{"formula": "CaZnO2", "sg": "#62", "case": "V_O^0 defect (5-fold site), calculated in a cell of 32 atoms", "xc": "DD-RSH-CAM", "calculated widest band gap in the vicinity of the Fermi level [eV]": 3.719, "calculated highest occupied to lowest unoccupied eigenvalue gap [eV]": 3.719}
{"formula": "SiSn", "sg": "#25", "xc": "HSE06", "calculated widest band gap in the vicinity of the Fermi level [eV]": 0.300, "calculated highest occupied to lowest unoccupied eigenvalue gap [eV]": 0.300}
{"formula": "CuTa2O6 (copper(II) tantalate)", "sg": "#44", "case": "Co_Cu defect, 1/4 substitution", "xc": "HSE06", "remark": "doubtful", "calculated widest band gap in the vicinity of the Fermi level [eV]": 2.654, "lab value": "undoped CuTa2O6 (phase not stated): band gap 2.4 eV (approximate)"}
{"formula": "Cs2Na3LiAs2", "sg": "#6", "case": "Pb_Na defect (next to 3 As, 1 Li and 2 Na), 1/12 substitution", "xc": "TASK", "calculated widest band gap in the vicinity of the Fermi level [eV]": 0.940, "calculated highest occupied to lowest unoccupied eigenvalue gap [eV]": 0.742}
{"formula": "InGa6P7", "sg": "P1", "case": "neutral Ga vacancy (site 2 of 3), 28-atom cell", "xc": "HSE06", "remark": "doubtful: the moment doesn't fit the electron count, so bands are partly filled on this k-mesh", "calculated widest band gap in the vicinity of the Fermi level [eV]": 1.246, "calculated highest occupied to lowest unoccupied eigenvalue gap [eV]": 0.000, "total spin magnetic moment of the cell [μB]": 1.75, "largest local magnetic moment (spin contribution) [μB]": 0.430}
{"formula": "AlGaN2", "sg": "#156", "xc": "WC", "calculated widest band gap in the vicinity of the Fermi level [eV]": 2.915, "calculated highest occupied to lowest unoccupied eigenvalue gap [eV]": 2.915}
{"formula": "AgC2N2H4S", "sg": "P-1", "case": "P substituting for N (2-fold site), 1 in 12", "xc": "HSE06", "calculated widest band gap in the vicinity of the Fermi level [eV]": 3.378, "calculated highest occupied to lowest unoccupied eigenvalue gap [eV]": 3.378}
{"formula": "Sr2CaP2O8", "sg": "#166", "case": "Ge_P defect, 1/8 substitution", "xc": "HSE06", "calculated widest band gap in the vicinity of the Fermi level [eV]": 6.572, "calculated highest occupied to lowest unoccupied eigenvalue gap [eV]": 0.510, "total spin magnetic moment of the cell [μB]": 1, "largest local magnetic moment (spin contribution) [μB]": 0.589}
{"formula": "CsBC2F8", "sg": "#11", "case": "O_F defect (site 2 of 5), 1/16 substitution", "xc": "HSE06", "calculated widest band gap in the vicinity of the Fermi level [eV]": 4.677, "calculated highest occupied to lowest unoccupied eigenvalue gap [eV]": 2.921, "total spin magnetic moment of the cell [μB]": 1, "largest local magnetic moment (spin contribution) [μB]": 0.344}
{"formula": "ZnAu2F8", "sg": "#14", "case": "Mg_Zn defect, 1/4 substitution", "xc": "PBE0", "calculated widest band gap in the vicinity of the Fermi level [eV]": 4.737, "calculated highest occupied to lowest unoccupied eigenvalue gap [eV]": 4.737}
{"formula": "WMoS4", "sg": "#187", "xc": "HSE06+D3(BJ)", "calculated widest band gap in the vicinity of the Fermi level [eV]": 1.270, "calculated highest occupied to lowest unoccupied eigenvalue gap [eV]": 1.270, "lab value": "WMoS4 (alloy, P63/mmc): band gap 1.4 eV (photoluminescence at ambient conditions)"}
{"formula": "CaMgGe", "sg": "P4/nmm", "xc": "r2SCAN", "calculated widest band gap in the vicinity of the Fermi level [eV]": 0.358, "calculated highest occupied to lowest unoccupied eigenvalue gap [eV]": 0.358}
{"formula": "β-indium monoselenide", "sg": "#194", "case": "Zr_In defect, 1/16 substitution", "xc": "r2SCAN+D3(BJ)", "remark": "doubtful: the moment doesn't fit the electron count, so bands are partly filled on this k-mesh", "calculated widest band gap in the vicinity of the Fermi level [eV]": 0.710, "calculated highest occupied to lowest unoccupied eigenvalue gap [eV]": 0.000, "lab value": "InSe (P63/mmc): band gap 1.34 eV (as the energy of the lowest free exciton, at 17 K, by optical absorption, on a single crystal)"}
{"formula": "Pb3SnS4", "sg": "#38", "xc": "rev-vdW-DF2", "calculated widest band gap in the vicinity of the Fermi level [eV]": 0.847, "calculated highest occupied to lowest unoccupied eigenvalue gap [eV]": 0.847}
{"formula": "CdSnPAs", "sg": "I212121", "xc": "HISS", "calculated widest band gap in the vicinity of the Fermi level [eV]": 1.149, "calculated highest occupied to lowest unoccupied eigenvalue gap [eV]": 1.149}
{"formula": "Sn2S3Se", "sg": "C2", "xc": "PBEsol", "calculated widest band gap in the vicinity of the Fermi level [eV]": 1.501, "calculated highest occupied to lowest unoccupied eigenvalue gap [eV]": 1.501}
{"formula": "LiZrRhPb", "sg": "#216", "xc": "vdW-DF2", "calculated widest band gap in the vicinity of the Fermi level [eV]": 1.167, "calculated highest occupied to lowest unoccupied eigenvalue gap [eV]": 1.167}
{"formula": "KBaSb", "sg": "#194", "case": "Ca_Ba defect, 1/12 substitution", "xc": "HLE17", "calculated widest band gap in the vicinity of the Fermi level [eV]": 0.927, "calculated highest occupied to lowest unoccupied eigenvalue gap [eV]": 0.927}
{"formula": "hexagonal perovskite barium nickelate", "case": "Lu_Ba defect, 1/6 substitution", "xc": "r2SCAN", "calculated widest band gap in the vicinity of the Fermi level [eV]": 1.067, "calculated highest occupied to lowest unoccupied eigenvalue gap [eV]": 1.067}
{"formula": "Al5PSb4", "sg": "#160", "case": "Cd_Al defect (site 1 of 5), 1/20 substitution", "xc": "LDA", "calculated widest band gap in the vicinity of the Fermi level [eV]": 0.575, "calculated highest occupied to lowest unoccupied eigenvalue gap [eV]": 0.000}
{"formula": "LiZnCl3", "sg": "#12", "case": "Xe_i^0 defect, calculated in a cell of 30 atoms", "xc": "rVV10", "calculated widest band gap in the vicinity of the Fermi level [eV]": 3.412, "calculated highest occupied to lowest unoccupied eigenvalue gap [eV]": 3.412}
{"formula": "Hf2Zr2S5Se3", "sg": "#156", "case": "P_S defect (site 5 of 5), 1/15 substitution", "xc": "HISS", "remark": "doubtful", "calculated widest band gap in the vicinity of the Fermi level [eV]": 0.685, "total spin magnetic moment of the cell [μB]": 1, "largest local magnetic moment (spin contribution) [μB]": 0.471}
{"formula": "Ag2AlAsS4", "sg": "#1", "case": "He_i^0 defect, calculated in a cell of 32 atoms", "xc": "LC-ωPBE", "calculated widest band gap in the vicinity of the Fermi level [eV]": 7.175, "calculated highest occupied to lowest unoccupied eigenvalue gap [eV]": 7.175}
{"formula": "AlBAs2", "sg": "#115", "case": "Se_As defect (next to 2 Al and 2 B), 1/16 substitution", "xc": "PBEsol+D3(BJ)", "calculated widest band gap in the vicinity of the Fermi level [eV]": 0.299, "calculated highest occupied to lowest unoccupied eigenvalue gap [eV]": 0.000}